DFT results

When unstrained InS (Pnnm) is measured, the volume is 23.29 Å³/atom (diffraction).
Task: estimate the rev-vdW-DF2 result for rhombohedral indium(II) sulfide (space group R-3m) (-2% biaxial strain in the (0001) plane).
Answer: volume 26 Å3/atom

Task: estimate the PET-MAD-S 1.6 (machine-learned potential) result for monoclinic Na3Fr2I2Cl3 (space group Cm).
Answer: volume 37 Å3/atom

Q: What does r2SCAN meta-GGA give for hexagonal Nb2TiN4 (space group P63/mmc)?
A: The volume is 10 Å3/atom.

Q: What does r2SCAN meta-GGA give for monoclinic RhMg8Ge2 (space group C2/m)?
A: The volume is 19 Å3/atom.

Task: estimate the r2SCAN meta-GGA result for tetragonal Ga8Zn (space group I4/mmm).
Answer: volume 17 Å3/atom

Task: estimate the HSE06 hybrid DFT result for monoclinic SnSi4C (space group Cm).
Answer: volume 19 Å3/atom

Task: estimate the r2SCAN meta-GGA result for CaSnF4 (space group P4/mmm).
Answer: volume 15 Å3/atom

Task: estimate the DFT (PBEsol) result for trigonal Sn6AgNi (space group P3).
Answer: volume 24 Å3/atom

Q: What does r2SCAN meta-GGA give for monoclinic AuCuTe2Se2 (space group P2/c)?
A: The volume is 25 Å3/atom.

In the lab, C3H6N10O2 (Pc) shows a volume of 10.40 Å³/atom (153 K, diffraction).
Task: estimate the r2SCAN+rVV10 result for monoclinic C3H6N10O2 (space group Pc).
Answer: volume 10 Å3/atom

Task: estimate the r2SCAN meta-GGA result for orthorhombic PdCa2Si (space group Amm2).
Answer: volume 25 Å3/atom

Q: What does DFT (PBEsol) give for tetragonal Al2Co2Ti (space group I4/mmm) (at 6 GPa)?
A: The volume is 13 Å3/atom.

Q: What does HSE06 hybrid DFT give for rhombohedral CsCl3 (space group R-3m)?
A: The volume is 34 Å3/atom.

Task: estimate the r2SCAN meta-GGA result for ScCu2Sn2 (space group I4/mmm).
Answer: volume 19 Å3/atom

Q: What does r2SCAN meta-GGA give for triclinic Bi3Ba4F17 (space group P1)?
A: The volume is 16 Å3/atom.

Task: estimate the r2SCAN meta-GGA result for orthorhombic SnLi2K2Te4 (space group Fmm2) (+2.4% biaxial strain in the (001) plane).
Answer: volume 34 Å3/atom

Q: What does DFT-LDA give for Y3C (space group Immm)?
A: The volume is 24 Å3/atom.

Q: What does r2SCAN meta-GGA give for FeB-type YCu (space group Pnma)?
A: The volume is 22 Å3/atom.

Q: What does DFT (PBEsol) give for MgPb2Ge2S5 (space group R3m)?
A: The volume is 21 Å3/atom.

Q: What does r2SCAN+U give for K2SrU2O7 (space group I4/mmm)?
A: The volume is 17 Å3/atom.

As measured, C14H10N2O4PtS4 (P-1) has a volume of 11.67 Å³/atom (173 K, diffraction).
Task: estimate the r2SCAN+rVV10 result for C14H10N2O4PtS4 (space group P-1).
Answer: volume 11 Å3/atom

Q: What does r2SCAN meta-GGA give for hexagonal Ga3NiLa3Ge2 (space group P-62m)?
A: The volume is 22 Å3/atom.

Q: What does r2SCAN meta-GGA give for orthorhombic Au3Nb13 (space group Pmmm)?
A: The volume is 18 Å3/atom.

Q: What does DFT-LDA give for MgAu2F12 (space group P-4m2) (at 1.5 GPa)?
A: The volume is 13 Å3/atom.